DFT results

C2H9BKN (P21/c), S on N's site by r2SCAN+rVV10 with HSE06 band edges → donor level (+1/0) above E_v 2.56 eV, donor ionization energy (+1/0) 2.46 eV, acceptor ionization energy (0/−1) 3.10 eV, acceptor level (0/−1) below E_c 1.92 eV
BaNb4O11 (P6322, hexagonal) by r²SCAN → electronic dielectric constant 5.72, optical refractive index 2.39, n_max − n_min 0.080, R (below E_g) 0.168, electronic contribution to the polarizability 31.6 Å³ per formula unit, frequency of the highest polar LO mode 854 cm-1
GaVS4 (Pnc2) by LDA (remark: doubtful: it includes the strain energy of another functional's geometry) → formation energy -0.7 eV per atom
Rb4SeS (P4/mmm, tetragonal) by r2SCAN+rVV10 → E above hull 4 meV/atom, crystal binding energy relative to isolated atoms 2.76 eV per atom, mass density 3.12 g/cc
Y2Ag5 (Ibam, orthorhombic) by r²SCAN → Fermi-level density of states 0.65 per eV per atom
Y4N3 (0001) (R-3m, rhombohedral) by r2SCAN+D4 → surface energy 1.4 J m⁻²
La2YF3Br6 (C2/m) by optPBE-vdW → formation energy -3.0 eV per atom
Heusler Au2HfIn by r²SCAN → formation energy -0.4 eV per atom
AgSn (P21/m) by optPBE-vdW → formation energy 0.0 eV per atom
CsFeO2 (P42/mnm, tetragonal) by r2SCAN+U → maximum local magnetic moment 3.70 μB, magnetisation μ_0M 0.00 T, ferromagnetic stabilization energy relative to the lowest competing magnetic order -301 meV per magnetic atom; vs measured: CsFeO2 (Pbca): ordered moment 3.9 μB (for Fe, neutron powder diffraction)
ZrSn2Ga (I4/mmm, tetragonal) by LDA → formation energy -0.3 eV per atom
MgCd3S3Te (Pmn21, orthorhombic), fixed MgHg3S3Te cell by PBEsol → frequency of the lowest Γ-point optical mode (negative values denote imaginary frequencies) 36.04 cm-1
KInSb4 (Fdd2, orthorhombic) by r²SCAN → volume per atom 35 Å³/atom
Bi3Mn4O12(NO3) (P312) by r2SCAN+U+rVV10 shifted to the HSE06 gap → RI (long-wavelength limit) 2.40, electronic dielectric constant 5.78, 589 nm refractive index 2.57, double refraction at long wavelengths 0.137, birefringence value (Δn) at λ = 589 nm 0.152, photon energy at which the direct absorption coefficient reaches 1 μm⁻¹ 2.63 eV
InGa2AlP4 (Pmm2) by PBEsol → frequency of the lowest Γ-point optical mode (negative values denote imaginary frequencies) 66.89 cm-1, directionally averaged lattice thermal conductivity κ_L at 300 K 31.47 W/(m·K), isotropic average of the lattice thermal conductivity tensor at 300 K in the absence of isotopic disorder 32.05 W/(m·K)
MnFeAl4 (P4/mmm, tetragonal) by PBEsol+DMFT → maximum dynamically screened moment of a d shell in the paramagnetic state 1.038 μB, largest instantaneous d-electron local moment 2.082 μB